First-principles data

TeSe2 (R-3m); r2SCAN and r2SCAN+rVV10; high-frequency dielectric constant: 15.9; ionic permittivity: 82.6; refractive index: 3.99; optical birefringence: 1.887; sub-bandgap reflectance: 0.359; electronic polarisability: 18.2 Å³ per formula unit
cubic strontium hafnate; r2SCAN meta-GGA (remark: has imaginary modes); high-frequency dielectric constant: 4.06; refractive index: 2.02; optical birefringence: 0.000; sub-bandgap reflectance: 0.113; electronic polarisability: 8.43 Å³ per formula unit; max. polar LO freq.: 758 1/cm
CsFeCl3·2H2O (No. 54); HSE06 hybrid DFT; high-frequency dielectric constant: 2.68; refractive index: 1.64; optical birefringence: 0.088; sub-bandgap reflectance: 0.058; electronic polarisability: 15.9 Å³ per formula unit
LaTaO4 (Cmc21); HSE06 hybrid DFT; high-frequency dielectric constant: 4.37; refractive index: 2.09; optical birefringence: 0.053; sub-bandgap reflectance: 0.124; electronic polarisability: 10.4 Å³ per formula unit [observed: LaTaO4 (monoclinic P21/c): electronic permittivity = 4.63 (ceramic, 300 K, infrared reflectivity fit)]
C40 CrSi2 (P6222); HSE06 hybrid DFT; high-frequency dielectric constant: 23.5; refractive index: 4.85; optical birefringence: 0.462; sub-bandgap reflectance: 0.433; electronic polarisability: 7.32 Å³ per formula unit [observed: electronic permittivity = 30 (optical reflectivity); CrSi2 (P6222): refractive index = 5.462 (at 1549.8 nm, polycrystalline film)]
KLi4NbO5 (No. 2); HSE06 hybrid DFT; high-frequency dielectric constant: 3.13; refractive index: 1.77; optical birefringence: 0.066; sub-bandgap reflectance: 0.077; electronic polarisability: 11.8 Å³ per formula unit
AgNi2CoF8 (Cmmm); HSE06 hybrid DFT; high-frequency dielectric constant: 4.48; refractive index: 2.12; optical birefringence: 1.150; sub-bandgap reflectance: 0.128; electronic polarisability: 18.6 Å³ per formula unit
Ca8Cr3RhV4O24 (No. 2); HSE06, on the structure from r2SCAN+U; high-frequency dielectric constant: 6.47
MnSnRuO6 (No. 102); HSE06 hybrid DFT; high-frequency dielectric constant: 7.19; refractive index: 2.68; optical birefringence: 0.252; sub-bandgap reflectance: 0.208; electronic polarisability: 15.5 Å³ per formula unit
La2GaSbO7 (No. 74); HSE06 hybrid DFT; high-frequency dielectric constant: 4.04; refractive index: 2.01; optical birefringence: 0.032; sub-bandgap reflectance: 0.113; electronic polarisability: 17.6 Å³ per formula unit
ZnAl4O7 (C2/c); HSE06 hybrid DFT; high-frequency dielectric constant: 2.73; refractive index: 1.65; optical birefringence: 0.038; sub-bandgap reflectance: 0.061; electronic polarisability: 11.9 Å³ per formula unit
MgB4 (magnesium tetraboride) (No. 62); HSE06 hybrid DFT; high-frequency dielectric constant: 9.91; refractive index: 3.15; optical birefringence: 0.535; sub-bandgap reflectance: 0.268; electronic polarisability: 7.93 Å³ per formula unit